Computed values

SrCaZr$_{2}$N$_{4}$ [P4mm], lattice fixed to that of SrCaTi$_{2}$N$_{4}$; r2SCAN0; calculated direct band gap 3.175 eV
half-Heusler HfPdSn [F-43m], -2.4% biaxial strain in the (111) plane; HSE06; calculated direct band gap 1.581 eV
silver thioaluminate [P6$_{3}$/mmc]; GW (G0W0 from LDA); calculated direct band gap 3.045 eV; vs observed: AgAlS2 (I-42d): band gap 3.13 eV (single crystal, room-temperature gap)
PbGa2Te4 [Cccm]; HSE06; calculated direct band gap 1.468 eV
BaHfIrAl [F$\bar{4}$3m]; PBEsol (remark: doubtful: the gap is so narrow that the bands may be crossed or inverted); calculated direct band gap 0.700 eV
C24H12Cl6 [P-1]; LDA; calculated direct band gap 1.445 eV
CsIF [I4/mmm], lattice fixed to that of CsBrF; r2SCAN+rVV10; calculated direct band gap 2.773 eV
Ca$_{2}$NI [P6$_{3}$/mmc], +2% (10$\bar{1}$0) biaxial strain; HSE06; calculated direct band gap 3.286 eV
Cd$_{3}$SSe$_{2}$ [Cc], (010) surface plane, 19.1 Å thin film; OFR2; calculated direct band gap 1.172 eV
Mg$_{2}$Zn$_{2}$Se$_{3}$Te [Cm]; B1WC; calculated direct band gap 1.608 eV
AsH$_{4}$Br [P4/nmm]; DD-RSH-CAM; calculated direct band gap 6.033 eV
LaSrO$_{2}$Br [I4mm]; HSE06; calculated direct band gap 4.515 eV
BeHgS$_{2}$ [P$\bar{4}$m2], -0.75% uniaxial deformation along [001]; HSE06; calculated direct band gap 2.014 eV
LiAgC2 [P-6m2], +3% biaxial strain in the (0001) plane; LDA; calculated direct band gap 2.343 eV
Rb$_{2}$K$_{2}$Sr$_{3}$CaBi$_{4}$ [Fmm2], lattice fixed to that of Rb$_{2}$K$_{2}$Sr$_{3}$CaSb$_{4}$; DD-r2SCANH; calculated direct band gap 1.956 eV
NaGaS$_{2}$ [P$\bar{3}$m1]; evGW0@r2SCAN; calculated direct band gap 3.533 eV
Ba$_{2}$ZnO$_{3}$ [Pnma]; r2SCAN50; calculated direct band gap 7.350 eV
K$_{2}$SeS [P6$_{3}$mc], under biaxial strain of +4.5% in the (0001) plane, other dimensions fixed; revM06; calculated direct band gap 3.830 eV
RbPt2Se3 [R-3m]; PBEsol; calculated direct band gap 0.951 eV
CaSe3 [Aea2], on the lattice of CaS3; HSE06; calculated direct band gap 0.728 eV
InAl$_{3}$N$_{4}$ [R3m]; HSE06; calculated direct band gap 2.466 eV
zirconium(IV) oxide [P4$_{2}$/nmc]; PBEsol0; calculated direct band gap 6.489 eV; vs observed: ZrO2 (tetragonal, P42/nmc): smallest direct gap 5.87 eV (film, nanostructure, 5 nm layers in Al2O3 nanolaminate, Al2O3 absorption subtracted, optical transmission and reflection)
GeSi$_{13}$ [Cm], +0.8% uniaxial deformation along [010]; PBEsol; calculated direct band gap 0.661 eV
disodium disulfide [Cmce], applied [100]–[010] shear of +1.5%; HSE06; calculated direct band gap 3.083 eV; hole effective mass m$_{h}$* harmonically averaged over directions 1.467 m0; energy difference ΔE with respect to the unstrained lattice 0.113 meV atom⁻¹; shear component of the stress tensor 0.112 GPa
GaBr2I [P-1], at 4 GPa; HSE06+D3; calculated direct band gap 3.639 eV
AgAsF$_{4}$ [Pmn2$_{1}$]; AM05; calculated direct band gap 2.271 eV
Cu$_{2}$HgSiSeS$_{2}$Te [Cm], +1% uniaxial deformation along [001]; HSE06; calculated direct band gap 1.284 eV; energy difference ΔE with respect to the unstrained lattice 0.430 meV atom⁻¹; uniaxial stress (tension positive) 0.623 GPa
Sc$_{2}$AlNbO$_{7}$ [Cm], (010) surface plane, 8.9 Å thin film; HSE06; calculated direct band gap 5.490 eV
ZrTiPt2Si2 [P-4m2], -1.5% biaxial strain in the (001) plane; HSE06; calculated direct band gap 1.737 eV
Pb$_{3}$CdSeTe$_{3}$ [Cm], external pressure of 2 GPa; HSE06; calculated direct band gap 1.301 eV
Hf2PtS4Se2 [C2/m]; DD-RSH-CAM+SOC; calculated direct band gap 1.736 eV
HfTeF$_{2}$ [Pmmn]; PBEsol; calculated direct band gap 0.314 eV